Computed values

tetragonal Ca2MgAu3Ga4 in No. 115 / r2SCAN meta-GGA / bulk modulus B0: 75 GPa
Mg–AlP(110) interface / r2SCAN with HSE06 band edges (remark: this method failed a lab check: a barrier's change between two contacts on one III–V crystal; this method failed a lab check: a barrier's change between two nitrides or other such compounds on Si or Ge) / Schottky barrier height for electrons: 0.803 eV / Schottky barrier height for holes: 1.45 eV
trigonal Bi2O3 (bismuth(III) oxide) in No. 164 / r2SCAN meta-GGA / energy above the hull (EAH): 104 meV atom⁻¹ / cohesive energy: 3.80 eV atom⁻¹ / theoretical density: 10.1 g cm⁻³ / formation enthalpy with spin-orbit coupling: -0.987 eV atom⁻¹; vs measured: Bi2O3 (P21/c): cohesive energy 1735.6 kJ/mol (298.15 K, enthalpy of atomisation at 298 K), formation enthalpy -577 kJ/mol (298 K); Bi2O3 (monoclinic, P21/c): density 9.04 g/cm³
monoclinic Hf2TiS6 in No. 12, Ti vacancy (VTi) / HSE06 hybrid DFT / (2+/0) defect level above the top of the valence band: 0.51 eV / (2+/0) defect level below the bottom of the conduction band: 0.80 eV / (0/2−) defect level above the top of the valence band: 0.90 eV / (0/2−) defect level below the bottom of the conduction band: 0.41 eV
tetragonal Ca2Rh3NiGa4 in No. 115, neutral Rh on the Ga site (RhGa) (site 3 of 3), 30-atom supercell, elemental reference states / PET-MAD-S 1.6 (machine-learned potential) / E_form: 1.82 eV
BaLa2Mn6Si6 in I4/mmm / r2SCAN meta-GGA (remark: metallic, and in good metals electrons carry most of the heat) / K/G: 1.17 / speed of sound (longitudinal): 5.16 km s⁻¹ / speed of sound (transverse waves): 3.26 km s⁻¹ / average acoustic velocity: 3.58 km s⁻¹ / Debye temp.: 396 K / glass limit of κ_lat: 0.90 W/(m·K)
tetragonal K5AgO2Se in No. 123, fixed K5AgO2Po cell / HISS / bulk modulus B0: 19 GPa
tetragonal Ba2AgAl7 in No. 115 / r2SCAN meta-GGA / Ba 5p orbital occupancy per atom: 5.9 / DOS-weighted average of E − EF over occupied Ba 5p states: -13.36 eV / Ag 4d orbital occupancy per atom: 9.8 / DOS-weighted average of E − EF over occupied Ag 4d states: -5.12 eV / Al 3p orbital occupancy per atom: 2.4 / DOS-weighted average of E − EF over occupied Al 3p states: -2.63 eV
Pb2Nb2O3(SeO3)4 in C2/c / DFT-LDA / V/N: 14.8 Å^3/atom; vs measured: volume 15.45 Å³/atom (293 K, diffraction)
trigonal W3VSi2C6 in No. 156 / DFT (PBEsol) / lowest zone-center optical phonon frequency (negative if imaginary): 32.06 cm-1
tetragonal ScFeCoSi2 in No. 119, 57Fe Mössbauer spectroscopy / r2SCAN meta-GGA / Fe isomer shift δ (vs. α-Fe): 0.06 mm/s / quadrupole splitting ΔEQ of Fe: 0.07 mm/s / EFG Vzz (Fe): 0.42 ×10²¹ V/m² / Fe-site field-gradient asymmetry parameter: 0.00
cubic CuCo4InSe8 in No. 216, 600 K / r2SCAN meta-GGA / third-order force as a percentage of the second-order force for classical thermal displacements: 21 / 100 × τ_4ph⁻¹/τ_total⁻¹ for heat-carrying modes: 9 / 100 × κC/(κP + κC): 6
rhombohedral CdSrICl3 in No. 160 / DFT (PBEsol) / lowest zone-center optical phonon frequency (negative if imaginary): 14.72 cm-1 / average ε∞: 3.420 / orientationally averaged refractive index in the long-wavelength limit: 1.849 / refractive index difference ne − no: -0.181
delafossite AgRhO2 in R-3m, N on O's site, in the growth that favours it most / r2SCAN with HSE06 band edges (remark: further charges may be stable) / formation energy for EF in the middle of the band gap: 2.48 eV
tetragonal K2SrSnS4 in No. 121 / HLE16 / me*: 1.16 m_0
monoclinic Cr2Rh8Pt in No. 12 / r2SCAN meta-GGA / magnitude of the Cr spin magnetic moment with spin-orbit coupling: 2.58 μB